DFT results

RbLiSO4 in P21/c, No. 14
functional: r2SCAN
ε_∞: 2.22
ionic permittivity: 3.61
refractive index: 1.49
linear birefringence: 0.004
reflectivity below the band gap: 0.039
high-frequency polarizability α_∞: 7.23 Å³ per formula unit

low-temperature 2H-BaMnO3
functional: HSE06
ε_∞: 4.52
refractive index: 2.13
linear birefringence: 0.494
reflectivity below the band gap: 0.130
high-frequency polarizability α_∞: 8.89 Å³ per formula unit

ScTaSi2O8 in I-4m2, No. 119
functional: r2SCAN
ε_∞: 4.05
ionic permittivity: 9.11
refractive index: 2.01
linear birefringence: 0.061
reflectivity below the band gap: 0.113
high-frequency polarizability α_∞: 14.9 Å³ per formula unit

Na2Al4O7 in P-3
functional: PBEsol
ε_∞: 3.00
lowest zone-center optical phonon frequency: 39 cm^-1
ω_max(Γ) with LO–TO splitting: 1024 cm^-1

Cs3Bi2Cl9 in P-3m1, No. 164
functional: HSE06
ε_∞: 3.25
refractive index: 1.80
linear birefringence: 0.002
reflectivity below the band gap: 0.082
high-frequency polarizability α_∞: 47.3 Å³ per formula unit

ZrMo6O20 in P-1, No. 2
functional: r2SCAN
ε_∞: 4.71
lowest zone-center optical phonon frequency: 30 cm^-1
ω_max(Γ) with LO–TO splitting: 1024 cm^-1
total (electronic + ionic) dielectric constant normal to the layers: 17.51

LiHgPO4 in P-421m, No. 113
functional: r2SCAN
ε_∞: 3.31
ionic permittivity: 4.88
refractive index: 1.82
linear birefringence: 0.165
reflectivity below the band gap: 0.084
high-frequency polarizability α_∞: 8.91 Å³ per formula unit

CsH2PO4 in P21, No. 4
functional: HSE06
ε_∞: 2.27
refractive index: 1.51
linear birefringence: 0.025
reflectivity below the band gap: 0.041
high-frequency polarizability α_∞: 8.33 Å³ per formula unit
observed: CsH2PO4 (P21/m): refractive index 1.524 (at 589 nm, greatest principal value, optical microscopy)

LiSrAl3N4 in P-1, No. 2
functional: r2SCAN
ε_∞: 4.61
ionic permittivity: 8.88
refractive index: 2.15
linear birefringence: 0.059
reflectivity below the band gap: 0.133
high-frequency polarizability α_∞: 13.5 Å³ per formula unit

Y2Te2S in Ibam, No. 72
functional: r²SCAN and r²SCAN+rVV10
ε_∞: 8.41
ionic permittivity: 11.4
refractive index: 2.90
linear birefringence: 0.145
reflectivity below the band gap: 0.237
high-frequency polarizability α_∞: 24.8 Å³ per formula unit

tetragonal BiOCl
functional: r²SCAN and r²SCAN+rVV10
ε_∞: 5.57
ionic permittivity: 35.6
refractive index: 2.36
linear birefringence: 0.281
reflectivity below the band gap: 0.164
high-frequency polarizability α_∞: 8.03 Å³ per formula unit
observed: refractive index 2.15 (tetragonal, E0_1 type, at 589 nm), size of the birefringence 0.03 (bismoclite, at 589 nm)

LaCO in C2/m, No. 12
functional: HSE06
ε_∞: 4.09
refractive index: 2.02
linear birefringence: 0.134
reflectivity below the band gap: 0.114
high-frequency polarizability α_∞: 6.28 Å³ per formula unit

CsGaH4 in Pnma
functional: HSE06
ε_∞: 2.57
refractive index: 1.60
linear birefringence: 0.016
reflectivity below the band gap: 0.054
high-frequency polarizability α_∞: 9.49 Å³ per formula unit

RbCaAs in P4/nmm, No. 129
functional: HSE06
ε_∞: 5.17
refractive index: 2.27
linear birefringence: 0.122
reflectivity below the band gap: 0.151
high-frequency polarizability α_∞: 14.3 Å³ per formula unit

Eu(BH4)2 in Pbcn
functional: r²SCAN and HSE06
ε_∞: 2.93
refractive index: 1.71
linear birefringence: 0.042
reflectivity below the band gap: 0.069
high-frequency polarizability α_∞: 9.82 Å³ per formula unit
maximum polar-mode LO frequency ω_LO: 2460 cm^-1

CaMg14CrO16 in Pmmm, No. 47
functional: HSE06
ε_∞: 3.16
refractive index: 1.78
linear birefringence: 0.018
reflectivity below the band gap: 0.078
high-frequency polarizability α_∞: 31.1 Å³ per formula unit

BaSrTeS in R3m, No. 160
functional: HSE06
ε_∞: 4.88
refractive index: 2.21
linear birefringence: 0.011
reflectivity below the band gap: 0.142
high-frequency polarizability α_∞: 18.7 Å³ per formula unit

Fe2C2N3H3F5 in C2/c
functional: r²SCAN+U and HSE06
ε_∞: 2.63
ionic permittivity: 3.72
refractive index: 1.62
linear birefringence: 0.175
reflectivity below the band gap: 0.056
high-frequency polarizability α_∞: 13.6 Å³ per formula unit

CaAlO(BO3) in Ccc2, No. 37
functional: r2SCAN
ε_∞: 2.55
ionic permittivity: 3.95
refractive index: 1.60
linear birefringence: 0.045
reflectivity below the band gap: 0.053
high-frequency polarizability α_∞: 7.36 Å³ per formula unit

Ag3SnF7 in Cm, No. 8
functional: HSE06
ε_∞: 2.66
refractive index: 1.63
linear birefringence: 0.008
reflectivity below the band gap: 0.057
high-frequency polarizability α_∞: 13.3 Å³ per formula unit

CeNbO4 in C2/c, No. 15
functional: HSE06
ε_∞: 4.33
refractive index: 2.08
linear birefringence: 0.111
reflectivity below the band gap: 0.123
high-frequency polarizability α_∞: 10.3 Å³ per formula unit
observed: electronic permittivity 4.38 (polycrystal, oscillator fit to infrared reflectivity)

GaAlSb2 in I-42d, No. 122
functional: r²SCAN and r²SCAN+rVV10
ε_∞: 12.2
ionic permittivity: 1.25
refractive index: 3.49
linear birefringence: 0.006
reflectivity below the band gap: 0.308
high-frequency polarizability α_∞: 21.7 Å³ per formula unit

RhAsO4 in I41md, No. 109
functional: r2SCAN
ε_∞: 7.46
ionic permittivity: 17.4
refractive index: 2.73
linear birefringence: 0.317
reflectivity below the band gap: 0.215
high-frequency polarizability α_∞: 9.77 Å³ per formula unit

elpasolite Rb2NaCrF6
functional: r²SCAN+U and HSE06
ε_∞: 2.14
ionic permittivity: 3.46
refractive index: 1.46
linear birefringence: 0.000
reflectivity below the band gap: 0.035
high-frequency polarizability α_∞: 9.74 Å³ per formula unit